Calculated properties

crystal & space group & system & theory & remark & calculated band gap [eV] & measured \\
\hline
LiTiIrSn & F-43m & - & DD-r2SCANH with spin-orbit coupling & - & 1.47 & - \\
GaBN$_2$ & Pmc2$_1$ & - & HSE06 hybrid DFT & - & 4.96 & - \\
coesite (SiO2) & C2/c & +1.6% biaxial strain in the (010) plane & HSE06 hybrid DFT & - & 7.53 & unstrained SiO2 (phase not stated): band gap = 8.8 eV \\
CuAl$_2$O$_4$ & Cm & - & HSE06 hybrid DFT & - & 0.91 & - \\
Pd2Sn & Pnma & - & HSE06 hybrid DFT & - & 0.00 & band gap = 0 eV (C37, a metal, no gap) \\
AuCu$_2$SbS$_4$ & I-42m & uniaxial [001] strain of +1% & DFT (PBEsol) & - & 0.00 & - \\
InGa$_5$AsSb$_5$ & P3m1 & - & r2SCAN-L & doubtful: the gap is so narrow that the bands may be crossed or inverted & 0.11 & - \\
C$_{12}$H$_{14}$CaN$_4$O$_8$ & C2/c & - & HSE06 hybrid DFT & - & 4.65 & - \\
CaGeO$_3$ wollastonite & P-1 & - & HSE06 hybrid DFT & - & 5.42 & - \\
HgAl$_2$Te$_4$ & I-4 & - & HSE06 hybrid DFT & - & 1.96 & - \\
Rb$_2$TeCl$_4$I$_2$ & I4/mmm & pressure: 4.5 GPa & WC & - & 1.17 & - \\
CsInSe & C2/m & - & r2SCAN meta-GGA & - & 1.17 & - \\
BaPd$_2$F$_8$ & C2/m & - & HSE06 hybrid DFT & - & 3.22 & - \\
Tl$_2$MnBr$_2$Cl$_2$ & C2/m & - & HSE06 hybrid DFT & - & 3.66 & - \\
LaCu7O12 & Im-3 & - & revTPSS & - & 0.00 & - \\
AgPbIrH$_6$ & P3m1 & - & DD-r2SCANH & - & 2.75 & - \\
bismuthinite (Bi$_2$S$_3$) & - & - & DSH & - & 2.01 & band gap = 1.25 eV (orthorhombic) \\
C$_{11}$H$_6$ClN$_4$O$_3$Re & P-1 & - & r2SCAN+rVV10 & - & 1.55 & - \\
FeCo$_3$Pt$_2$ & P2/m & - & HISS & doubtful: it relaxed to a cell whose proportions differ from the given one's by over 8% & 0.00 & - \\
YMg$_{11}$Al & C2/m & - & r2SCAN meta-GGA & - & 0.00 & - \\
Mn$_2$PtAl & I-4m2 & - & r2SCAN meta-GGA & - & 0.00 & - \\
Au$_2$In$_2$Sb & P3m1 & pressure: 2 GPa & r2SCAN meta-GGA & - & 0.00 & - \\
Heusler ScPd$_2$Al & - & - & r2SCAN meta-GGA & - & 0.00 & - \\
Rb$_3$Cu$_2$Br$_2$Cl$_5$ & I4/mmm & - & HSE06 hybrid DFT & - & 0.26 & - \\
Ba5YS6 & C2/m & - & r2SCAN+rVV10 & - & 0.00 & - \\
NbWCrMn & F-43m & - & r2SCAN meta-GGA & - & 0.00 & - \\
A-phase VO$_2$ & P4/ncc & - & HSE06 hybrid DFT & - & 2.47 & VO2 (P21/c): band gap = 0.6 eV \\
ReNi$_4$Pd$_2$Zn & P-4m2 & - & DFT-LDA & - & 0.00 & - \\
Li$_2$HfSe$_3$ & C2/m & - & G0W0 with spin-orbit coupling & - & 2.29 & - \\
3C-SiC & - & - & HSE06 hybrid DFT & - & 2.22 & band gap = 2.3 eV (3C, indirect) \\
LiZnPS4 & I-4 & - & HSE06 hybrid DFT & - & 3.77 & optical gap = 3.38 eV (at an unstated temperature) \\
CaGa$_3$Al$_4$ & P4/mmm & - & HSE12 & - & 0.00 & - \\